Simulation summary

DFT-r2SCAN gives SrCoSi in P4/nmm, #129 a resistivity ρ at 300 K of 18 μΩ cm. DFT-r2SCAN predicts that CaGa2Al2 in I4/mmm, #139 has a resistivity ρ at 300 K of 24 μΩ cm. DFT-PBEsol predicts that HfZr3P2 in I4mm, #107 has a resistivity ρ at 300 K of 32 μΩ cm. DFT-r2SCAN gives C15 LaRh2 a resistivity ρ at 300 K of 28 μΩ cm. Experimentally, unstrained AuPd (alloy, Fm-3m) has a resistivity of 23.53 μΩ cm (293 K, recommended value from a critical evaluation of measurements). DFT-r2SCAN gives AuPd in I41/amd (on the lattice of PtPd) a resistivity ρ at 300 K of 3 μΩ cm. DFT-r2SCAN predicts that Y2Al3Si2 in C2/m, #12 has a resistivity ρ at 300 K of 15 μΩ cm. DFT-r2SCAN predicts that Y5P4S in I4/m, #87 has a resistivity ρ at 300 K of 16 μΩ cm. DFT-PBEsol predicts that CaAl3Zn in I4mm, #107 has a resistivity ρ at 300 K of 10 μΩ cm. DFT-PBEsol gives HfTi5N6 in P4/mmm, #123 a resistivity ρ at 300 K of 21 μΩ cm. DFT-r2SCAN predicts that Ta2WNb2C5 in P3m1, #156 (remark: doubtful) has a resistivity ρ at 300 K of 102 μΩ cm. PBEsol + spin-orbit coupling predicts that MgAu2Ga in P63/mmc, #194 has a resistivity ρ at 300 K of 9 μΩ cm. DFT-r2SCAN gives ScPt2In2 in P-3m1, #164 a resistivity ρ at 300 K of 9 μΩ cm.